A15 Cr3Ge was studied in DFT (LDA), where its V/N equals 11 Å^3/atom.
Within r2SCAN+U, rhombohedral FeF3 [R-3c] is found to have a V/N of 13 Å^3/atom. As measured, it has a volume of 12.98 Å³/atom (diffraction).
MnCo2Pt [P4/mmm] was studied in DFT (r2SCAN), where its V/N equals 13 Å^3/atom.
Li5MnO3 [P21/m] was studied in DFT-PBE, where its V/N equals 9 Å^3/atom.
Na2HgCl4 [Pbam] was studied in DFT (r2SCAN), where its V/N equals 24 Å^3/atom.
Within r2SCANh, rhombohedral B1 Ir2 Pt7 [No. 160] is found to have a V/N of 14 Å^3/atom.
tetragonal Au2 Mg1 Sn1 [No. 123] was studied in DFT (r2SCAN), where its V/N equals 19 Å^3/atom.
tetragonal Al1 H1 La1 Si1 [No. 129] was studied in DFT (r2SCAN), where its V/N equals 18 Å^3/atom.
cubic Rb2Se was studied in DFT-PBEsol, where its V/N equals 42 Å^3/atom. Experiment gives Rb2Se (Fm-3m) a volume of 42.97 Å³/atom (diffraction).
Within DFT (r2SCAN), trigonal Al1 B1 P2 [No. 156] (+3% [1-100] uniaxial strain) is found to have a V/N of 16 Å^3/atom.
Within PW91, hexagonal P1 Sb1 Sc1 V1 [No. 186] is found to have a V/N of 19 Å^3/atom.
orthorhombic Ag1 Rb1 Sb4 Zn1 [No. 22] was studied in r2SCAN+rVV10, where its V/N equals 32 Å^3/atom.
RhSb3 [Im-3] was studied in DFT (r2SCAN), where its V/N equals 25 Å^3/atom. When it is measured, the volume is 24.59 Å³/atom (diffraction).
orthorhombic Hg3 S4 Tl2 [No. 72] was studied in r2SCAN+rVV10, where its V/N equals 26 Å^3/atom. Measurements on Hg3 S4 Tl2 (C2/c) find a volume of 25.07 Å³/atom (293 K, diffraction).
VAs [P63/mmc] was studied in PET-OMAD-S (machine-learned potential), where its V/N equals 15 Å^3/atom.
Within r2SCAN+rVV10, cubic Cl6 W1 Xe2 [No. 225] is found to have a V/N of 34 Å^3/atom.
rhombohedral Al4C3 (+2.25% [0001] uniaxial strain) was studied in DFT (LDA), where its V/N equals 11 Å^3/atom. When unstrained Al4C3 (R-3m) is measured, the volume is 11.42 Å³/atom (diffraction).
Within DFT-PBEsol, rock salt LaS [No. 225] (-2% equibiaxial strain in (001)) is found to have a V/N of 24 Å^3/atom. Measurements on unstrained LaS (Fm-3m) find a volume of 25.08 Å³/atom (diffraction).
tetragonal Ag1 Al2 Ti1 [No. 123] was studied in DFT-PBE, where its V/N equals 16 Å^3/atom.
Within r2SCANh, orthorhombic I1 In1 [No. 63] is found to have a V/N of 38 Å^3/atom. In experiments on I1 In1 (Cmcm), the volume is 37.35 Å³/atom (diffraction).
Within r2SCAN+D4, hexagonal Ge2Sb2TeSe4 [P-3m1] is found to have a V/N of 26 Å^3/atom.
Within r2SCAN+rVV10, orthorhombic Cd4 S1 Te3 [No. 25] is found to have a V/N of 32 Å^3/atom.
Within r2SCAN+rVV10, monoclinic K1 N4 O2 Re3 [No. 8] is found to have a V/N of 14 Å^3/atom.
Within DFT (r2SCAN), tetragonal Ca1 Sn2 Sr3 [No. 132] is found to have a V/N of 41 Å^3/atom.